Simulation summary

| Compound | Symmetry | System | Functional | Volume [Å³ per atom] | experiment |
|---|---|---|---|---|---|
| Cu$_4$PtU | F$\bar{4}$3m | - | MACE-MPA-0 (machine-learned potential) | 14.7 | - |
| Ba$_2$Ge$_2$IrRh | P$\bar{4}$m2 | - | r2SCAN+rVV10 | 28.2 | - |
| AgCaPtSr | F$\bar{4}$3m | - | r2SCAN | 24.6 | - |
| tetragonal chromium monoboride | I4$_1$/amd | at p = 15 GPa | SevenNet-l3i5 (machine-learned potential) | 8.0 | CrB (Cmcm) at ambient pressure: volume 8.55 Å³/atom (diffraction) |
| AgCu$_3$MgSn | R3m | - | HSE06 | 16.0 | - |
| C$_2$INO | P$\bar{1}$ | - | r2SCAN+D3(BJ) | 20.6 | - |
| In$_2$PdSn | Cmmm | - | r2SCAN-L | 25.6 | - |
| FeN2Se2 | C2/m | - | r2SCAN+rVV10 | 19.8 | - |
| Ba$_2$F$_6$Mg | I4/mmm | +0.75% (001) biaxial strain | PBEsol+D3 | 14.6 | - |
| C$_{10}$H$_{18}$O$_2$ | C2 | - | r2SCAN+rVV10 | 7.8 | - |
| Al$_2$CaCu$_2$ | P4/nmm | - | AM05 | 17.6 | - |
| rhombohedral tungsten disulfide | - | - | r2SCAN+rVV10 | 18.1 | volume 17.74 Å³/atom (diffraction) |
| C$_8$H$_6$N$_2$O$_2$Se$_4$ | P$\bar{1}$ | - | rVV10 | 13.0 | - |
| FeHf$_2$InO$_6$ | P$\bar{1}$ | - | r2SCAN+U | 14.7 | - |
| Ca2SF2 | P-3m1 | - | PBEsol | 16.9 | - |
| Cs$_4$Mg$_2$SiSn | Amm2 | - | PBEsol | 42.9 | - |